Crystal  Space group  System  Theory  Remark  Result  measured
F5PZn4  P2, #3  -  PET-MAD, harmonic, on a structure that the potential relaxed and DFT didn't  -  wavenumber of the lowest-lying q = 0 optical phonon computed with an ML potential (negative for an unstable mode) 24 cm^-1; ω_max(Γ) (MLIP, no LO-TO splitting) 511 cm^-1; lowest phonon frequency at cell-doubling wavevectors from a machine-learning potential (negative if imaginary) 12 cm^-1; largest imaginary phonon frequency from a machine-learning potential (given as negative, 0 if none) 0 cm^-1; upper limit of the phonon spectrum predicted by an ML potential 515 cm^-1; ⟨ω_ph⟩ (ML potential) 238 cm^-1  -
amorphous silicon-carbon-oxygen (71 at.% Si, 23 at.% C and 6 at.% O, mass density 2.424 g cm⁻³)  -  -  r2SCAN+rVV10  a learned potential made the glass  pressure (p) -4.1 GPa  -
monoclinic hafnium(IV) oxide  P2_1/c, #14  scandium substitutional on hafnium next to a sulfur substitutional on oxygen  DFT-HSE06  S_O–Sc_Hf(+5) may not be converged; a level of S_O–Sc_Hf may be missing  metastable trap level E_t − E_v (5+/4+) 1.91 eV; metastable trap depth E_c − E_t (5+/4+) 3.78 eV  -
ZrPd6Ga  P4/mmm  Cu substituting for Pd (next to 2 Ga, 8 Pd and 2 Zr), 1 in 24  DFT-r2SCAN  doubtful  density of states N(E) averaged over approximately E_F ± 0.4 eV 0.303 states/eV per atom  -
K2NaAlP2  Ibam  -  r2SCAN+rVV10  -  minimum aluminum–phosphorus bond distance d_min 2.43 Å; minimum sodium–phosphorus bond distance d_min 2.85 Å; minimum potassium–phosphorus bond distance d_min 3.27 Å  -
YAl2  Fd-3m  -  MS2  -  E_f -0.56 eV/atom  formation enthalpy -160.4 kJ/mol (Calvet calorimetry)
Al4FeMn  P4/mmm, #123  (110) face  DFT-r2SCAN  -  E_vac − E_F 4.35 eV  -
Ca2PbO4 (dicalcium lead tetraoxide)  Pbam, #55  temperature: 300 K  DFT-r2SCAN  -  cubic anharmonicity of the forces at classical thermal amplitudes as a percentage of the harmonic term 18; 100 × τ_4ph⁻¹/τ_total⁻¹ for heat-carrying modes 7; 100 × κ_C/(κ_P + κ_C) 5  -